r2SCAN gives Ba2Pd6ZnAs (No. 12) a magnitude of C_Q(Zn) of 34.4 MHz, a highest nuclear quadrupole resonance frequency of zinc of 10.2 MHz, a V_zz(As) of -5.88 ×10²¹ V/m², an asymmetry parameter η of the As EFG tensor of 0.07, a magnitude of C_Q(As) of 44.2 MHz and a highest nuclear quadrupole resonance frequency of arsenic of 22.1 MHz. r²SCAN+rVV10 predicts that a tetragonal Zr5Te4(110)/tetragonal Ta2B(101) stack has a work of separation W_sep of 2.53 J/m², a shortest distance across the interface of 2.44 Å and a junction contact potential of -0.06 eV. r²SCAN+rVV10 predicts that Ta7HgTeSe (No. 129) has a shear modulus of elasticity of 37 GPa and an elastic modulus (E) of 95 GPa. r2SCAN predicts that La3Al2Ge4 (C2/m) has a free-carrier plasma energy without interband screening of 3.67 eV, a minimum Drude plasma frequency over polarization directions of 2.93 eV, a lowest plasmon excitation energy of 13.95 eV, a localized surface plasmon resonance quality factor −ε_1/ε_2 at 633 nm of 0.46, an absorptance averaged over the solar spectrum in the opaque limit of 41 % and a luminous transmittance of a 10 nm thick film of 35 %. r²SCAN+U predicts that ScZrMoO6 (P42nm) has a phonon contribution to the Helmholtz free energy (T = 50 K) of 67 meV atom⁻¹, a phonon contribution to the Helmholtz free energy (T = 100 K) of 66 meV atom⁻¹, a phonon contribution to the Helmholtz free energy (T = 200 K) of 58 meV atom⁻¹, a phonon contribution to the Helmholtz free energy (T = 298 K) of 43 meV atom⁻¹, a phonon contribution to the Helmholtz free energy (T = 600 K) of -40 meV atom⁻¹ and a phonon contribution to the Helmholtz free energy (T = 1000 K) of -205 meV atom⁻¹. r2SCAN predicts that Mg3VO4 (No. 13) has a mass density of 4.14 g/cm^3, an energy above the convex hull of competing phases of 10 meV atom⁻¹ and a cohesion energy of 5.43 eV atom⁻¹. r²SCAN+rVV10 gives ordered W0.25Mo0.75Se2 (No. 187) (under uniaxial strain of -1.5% in the [11-20] direction) an energy difference ΔE with respect to the unstrained lattice of 2.695 meV atom⁻¹ and a tension-positive uniaxial stress of -2.833 GPa. r²SCAN+rVV10 predicts that Sn3TeSe8 (No. 166) has a wavenumber of the lowest-lying optical phonon at the Brillouin zone centre (negative if imaginary) of 55.44 cm⁻¹. r²SCAN, for the best-conducting or the mean polarisation predicts that Bi3S4 (R-3m) (remark: above a zero of ε1 at 1.31 eV that is too damped to count) has an E_pl of the lowest plasmon mode (best-conducting or average polarization) of 17.15 eV. Experimentally, KCuC2 (P42/mmc) has a volume of 22.92 Å³/atom (diffraction). PET-OMat-S (machine-learned potential) gives KCuC2 (No. 131) an atomic volume of 23.4 Å³/atom. PET-OMat-S (machine-learned potential) gives CaGeTe2 (No. 166) (at 2 gigapascals) an atomic volume of 29.0 Å³/atom. PBEsol predicts that Ti2PdSi2 (No. 71) has a B_0 of 167 GPa. r²SCAN+rVV10 gives La4SbAsS2 (No. 10) (remark: metallic, and in good metals electrons carry most of the heat) a K/G of 1.77, a v_l of 4.66 km/s, a shear-wave speed c_s of 2.65 km/s, an average sound velocity of 2.94 km/s, a Debye temperature T_D of 287 K and a minimum lattice contribution to the thermal conductivity of 0.59 W/(m·K). PET-OMat-S (machine-learned potential) gives ErFeGa5 (P4/mmm) a C44 of 56.75 GPa, a Hill-averaged Poisson ratio of 0.240, a polycrystalline longitudinal sound velocity of 4.467 km/s, a transverse wave speed c_T in a polycrystalline solid of 2.612 km/s and a Debye temperature Θ_D from the average sound velocity of 333.3 K. r2SCAN gives a Zn2TiO4(001) slab (No. 74) (top layer Zn, then 2 O and, on the other side, top layer Ti2O4, then Zn) a mean E_surf of 1.10 J/m² and a tensile surface stress averaged over both faces and all in-plane directions of 0.6 N/m. HSE06 predicts that an O vacancy (V_O) in Hf3SiO8 (No. 121) (on the 8i (0.2, 0.2, 0.42) site) has a trap level E_t − E_v (+2/0) of 4.04 eV, a trap depth E_c − E_t (+2/0) of 2.28 eV, a trap level E_t − E_v (0/-1) of 5.62 eV, a trap depth E_c − E_t (0/-1) of 0.70 eV, a trap level E_t − E_v (-1/-2) of 5.93 eV and a trap depth E_c − E_t (-1/-2) of 0.38 eV.